{"compound": "pyrite PtN2", "method": "r²SCAN shifted to the HSE06 gap", "coefficient of direct absorption for 589 nm light [per μm]": 0.00, "photovoltaic efficiency limit of a 0.5 μm film from direct optical transitions [%]": 7.3}
{"compound": "cubic AlV6Sb", "space_group": "Pm-3", "method": "r2SCAN", "saturation magnetization [T]": 0.18, "spin polarization at the Fermi level [%]": -61}
{"compound": "La2Au4Ga3Sb", "space_group": "P-4m2", "method": "r2SCAN", "per-atom electron population of the occupied Sb(5p) states": 3.4, "EF-referenced center of mass of the occupied Sb 5p partial DOS [eV]": -3.86}
{"compound": "cubic CdRbF3", "space_group": "Pm-3m", "method": "r2SCAN", "bulk elastic modulus [GPa]": 66, "measured": "bulk modulus = 61.4 GPa (cubic perovskite, 298 K, adiabatic, from single-crystal elastic constants, ultrasonic pulse)"}
{"compound": "orthorhombic AlNaFr2P2", "space_group": "Ibam", "method": "r²SCAN+rVV10", "me* (DOS) [m₀]": 0.19, "effective density of states in the conduction band at 300 K [cm⁻³]": 2e+18, "energy separation between the two lowest conduction bands [eV]": 0.11, "valence-band hole effective mass [m₀]": 2.2, "hole density-of-states effective mass [m₀]": 3.5, "effective density of states in the valence band at 300 K [cm⁻³]": 1.6e+20}
{"compound": "amorphous La2O3", "system": "Fe on La's site, mean over sites", "method": "HSE06", "remark": "this method missed its lab check; a learned potential made the glass; only 1 of 5 sites gave a value", "vertical charge transition level above the VBM, charge 0 to +1 [eV]": -0.02, "vertical CTL (0 → +1) depth from the CBM [eV]": 4.83}
{"compound": "Sr4Sc4In3Ga", "space_group": "I4mm", "method": "PBEsol", "bulk elastic modulus [GPa]": 37}
{"compound": "Rh2AlSi2", "space_group": "P-3m1", "method": "r2SCAN", "shear modulus G [GPa]": 67.1, "modulus of elasticity [GPa]": 179, "Poisson's coefficient ν": 0.33, "ρ [g/cm³]": 6.68, "bulk modulus B [GPa]": 176, "universal anisotropy factor AU": 0.63}
{"compound": "In3CrO6", "space_group": "R-3", "method": "r2SCAN", "bulk elastic modulus [GPa]": 179}
{"compound": "rhombohedral Bi2CaSe4", "space_group": "R-3m", "method": "HSE06", "calculated Eg (direct) [eV]": 1.50}
{"compound": "zinc-blende InP", "space_group": "F-43m", "system": "Se on P's site next to Se on P's site", "method": "r2SCAN", "pair binding energy (Se(P)¹⁺ + Se(P)¹⁺ -> (Se(P)-Se(P))²⁺, energy cost of separating the pair) [eV]": -0.28}
{"compound": "trigonal Cu2LuNaP2", "space_group": "P-3m1", "method": "r2SCAN", "per-atom electron population of the occupied Lu(5d) states": 2.3, "per-atom electron population of the occupied Lu(4f) states": 14, "EF-referenced center of mass of the occupied Lu 4f partial DOS [eV]": -5.36, "per-atom electron population of the occupied Cu(3d) states": 9.7, "EF-referenced center of mass of the occupied Cu 3d partial DOS [eV]": -3.71, "per-atom electron population of the occupied P(3p) states": 4.3}
{"compound": "orthorhombic PtNi2P", "space_group": "Cmcm", "method": "r2SCAN", "elastic stiffness C44 [GPa]": 55.3, "elastic stiffness C55 [GPa]": 95.4, "elastic stiffness C66 [GPa]": 83.7}
{"compound": "cubic YKFr2Cl6", "space_group": "Fm-3m", "method": "r²SCAN+rVV10", "EFG tensor eigenvalue Vzz for Fr [×10²¹ V/m²]": 0.00, "EFG tensor eigenvalue Vzz for K [×10²¹ V/m²]": 0.00, "EFG tensor eigenvalue Vzz for Y [×10²¹ V/m²]": 0.00, "EFG tensor eigenvalue Vzz for Cl [×10²¹ V/m²]": 2.30, "asymmetry parameter of the electric field gradient at Cl": 0.00, "Cl quadrupolar coupling constant CQ (absolute value) [MHz]": 4.53}
{"compound": "hexagonal Ru19Gd5P12", "space_group": "P-62m", "method": "r2SCAN", "per-atom electron population of the occupied Gd(5d) states": 2.2, "EF-referenced center of mass of the occupied Gd 5d partial DOS [eV]": -2.88, "per-atom electron population of the occupied Gd(4f) states": 7.1, "EF-referenced center of mass of the occupied Gd 4f partial DOS [eV]": -4.74, "per-atom electron population of the occupied Ru(4d) states": 7.4, "EF-referenced center of mass of the occupied Ru 4d partial DOS [eV]": -2.62}
{"compound": "tetragonal Bi4Ti4Hf (110) surface", "space_group": "I4/m", "system": "Bi-terminated, with Ti beneath", "method": "r2SCAN", "Ti magnetic moment (topmost sites, within atomic spheres) [μB]": 0.91, "Hf magnetic moment (topmost sites, within atomic spheres) [μB]": 0.31}
{"compound": "monoclinic Ru3NiAs4", "space_group": "Pm", "method": "r2SCAN", "remark": "metallic, and in good metals electrons carry most of the heat", "B/G ratio": 2.19, "speed of sound (longitudinal) [km/s]": 5.57, "S-wave velocity VS [km/s]": 2.97, "Debye sound velocity vD [km/s]": 3.31, "Debye characteristic temperature [K]": 400, "glass limit of κ_lat [W/mK]": 1.1}
{"compound": "monoclinic BiPt2Ca8", "space_group": "C2/m", "method": "r2SCAN", "bandwidth of hyperbolic dispersion [eV]": 0.00, "mean imaginary part of the interband dielectric function from 800 to 2500 nm": 29}
{"compound": "Mg2Cd3ZnS6", "space_group": "P2/m", "method": "r2SCAN", "atomic volume [Å³/atom]": 19}
{"compound": "InAl2N3", "space_group": "Cmc21", "method": "HSE06+D3", "atomic volume [Å³/atom]": 12}
{"compound": "stannite ZnCu2GeTe4", "method": "r2SCAN", "unit cell dimension a [Å]": 6.026, "c-axis length [Å]": 11.99, "ρ [g/cm³]": 5.918, "⟨dNN⟩ [Å]": 2.580, "minimum distance from Ge to its nearest neighbors [Å]": 2.647, "d_max from Ge to its first coordination shell [Å]": 2.647, "measured": "a = 5.99 Å (powder), density = 6.067 g/cm³ (stannite, 300 K, X-ray)"}
{"compound": "cubic TaC", "system": "Ca on the Ta site (CaTa), 1 in 27", "method": "r2SCAN", "remark": "doubtful: the cell may not be fully relaxed", "density of states within about 0.4 eV of the Fermi energy [states/eV per atom]": 0.283}
{"compound": "tetragonal PdCo3", "space_group": "I4/mmm", "method": "r2SCAN", "mean imaginary part of the interband dielectric function from 800 to 2500 nm": 38}
{"compound": "rhombohedral AgSb6Te10", "space_group": "R-3m", "method": "r²SCAN+rVV10", "mean imaginary part of the interband dielectric function from 800 to 2500 nm": 26}